Experiments find that Nd2O3 (hexagonal, P-3m1, 5 atoms per cell) has a unit cell volume of 76.97 Å³.
Experiment gives H5C6SeCl3 (P-1, Z = 4, 203 K, diffraction) a unit cell volume of 828.8 Å³.
Experiment gives Hf3PbC2 (P63/mmc, 12 atoms per cell, polycrystal, Rietveld refinement) a unit cell volume of 190.5 Å³.
Experiments find that PtTe (NiAs type, P63/mmc, 4 atoms per cell) has a unit cell volume of 79.71 Å³.
Experiment gives Dy2O3 (cubic C-type (bixbyite), Ia-3, 80 atoms per cell) a unit cell volume of 1213 Å³.
Experiment gives Nb3In (Pm-3n, Z = 2, powder) a unit cell volume of 148.9 Å³.
Experiments find that K2Hg(CN)4 (spinel, Fd-3m, Z = 8) has a unit cell volume of 2097 Å³.
Experiments find that ErNiIn (Fe2P type, P-62m, Z = 3) has a unit cell volume of 178.5 Å³.
Experiment gives ScN (rocksalt, Fm-3m, Z = 4) a unit cell volume of 91.25 Å³.
Experiments find that LiAlMo2O8 (P-1, Z = 2, diffraction) has a unit cell volume of 308 Å³.
Experiment gives ZnC4O4N18H12 (P21/c, Z = 2, 293 K, diffraction) a unit cell volume of 746.5 Å³.
Experiments find that Ac2O3 (P-3m1, Z = 1, diffraction) has a unit cell volume of 90.82 Å³.
Experiments find that Tb2Ni2In (orthorhombic Mn2AlB2-type, Cmmm, 10 atoms per cell, 1.55 K, powder neutron diffraction) has a unit cell volume of 203.9 Å³.
Experiments find that MgSiO3 (orthorhombic perovskite (Pbnm), Pnma, 20 atoms per cell, single crystal, 300 K, (Pbnm setting, single-crystal x-ray diffraction) has a unit cell volume of 162.6 Å³.
Experiments find that Y2Si2O7 (C2/m, Z = 2, 100 K, diffraction) has a unit cell volume of 284.1 Å³.
Experiments find that Bi2Te3 (R-3m, hexagonal axes, 15 atoms per cell, powder XRD) has a unit cell volume of 510.6 Å³.
Experiments find that Zr4Rh2O (cubic eta-carbide type, Fd-3m, Z = 16, powder, 300 K, synchrotron XRD) has a unit cell volume of 1906 Å³.
Experiment gives NdAlSi (I41md, 12 atoms per cell, single crystal, 100 K, single-crystal neutron diffraction) a unit cell volume of 255.3 Å³.
Experiments find that BaAl2O4 (P6322, 14 atoms per cell) has a unit cell volume of 207.9 Å³.
Experiment gives Ho2AlSi2 (Immm, Z = 2, single crystal, single-crystal X-ray diffraction) a unit cell volume of 197.8 Å³.
Experiments find that Li2Ni2Mo3O12 (Pnma, 76 atoms per cell, ceramic, Pmcn setting, powder XRD) has a unit cell volume of 925 Å³.
Experiment gives Sm3S4 (Th3P4 type, I-43d, Z = 4) a unit cell volume of 623.5 Å³.
Experiments find that V2ZnO6 (C2, 18 atoms per cell, diffraction) has a unit cell volume of 199.3 Å³.
Experiment gives EuAu5 (P6/mmm, Z = 1, diffraction) a unit cell volume of 123.2 Å³.